{"compound": "orthorhombic GaTeI", "space_group": "Pnnm, no. 58", "method": "r2SCAN+D4", "mean atomic volume [Å³/atom]": 35.5}
{"compound": "KSeO2F", "space_group": "Cc", "method": "r2SCANh", "mean atomic volume [Å³/atom]": 17.6}
{"compound": "hexagonal CsB4CN3", "space_group": "P6_3/mmc, no. 194", "method": "r2SCAN", "mean atomic volume [Å³/atom]": 15.1}
{"compound": "Na2PtP", "space_group": "Cmcm", "method": "PBEsol", "mean atomic volume [Å³/atom]": 19.9}
{"compound": "tetragonal ThInTe", "space_group": "P4/nmm, no. 129", "method": "r2SCAN", "mean atomic volume [Å³/atom]": 29.8}
{"compound": "NaYS2", "space_group": "Fd-3m", "method": "r2SCAN", "mean atomic volume [Å³/atom]": 22.5, "measured": "NaYS2 (R-3m): volume = 22.49 Å³/atom (302 K, diffraction)"}
{"compound": "TiTaIr2", "space_group": "P4/mmm", "method": "PBEsol", "mean atomic volume [Å³/atom]": 15.1}
{"compound": "monoclinic AgIrS2O8", "space_group": "C2/m, no. 12", "method": "r2SCAN", "mean atomic volume [Å³/atom]": 12.6}
{"compound": "tetragonal BeTiC", "space_group": "P4/nmm, no. 129", "method": "r2SCAN", "mean atomic volume [Å³/atom]": 8.6}
{"compound": "tetragonal RhIr", "space_group": "P4/mmm, no. 123", "method": "SCAN", "mean atomic volume [Å³/atom]": 13.5}
{"compound": "trigonal CoF2", "space_group": "P3_221, no. 154", "method": "r2SCAN+U", "mean atomic volume [Å³/atom]": 13.5, "measured": "CoF2 (P42/mnm): volume = 11.69 Å³/atom (diffraction)"}
{"compound": "cubic SnAl2", "space_group": "Fm-3m, no. 225", "method": "r2SCAN+D3(BJ)-ATM", "mean atomic volume [Å³/atom]": 24.1}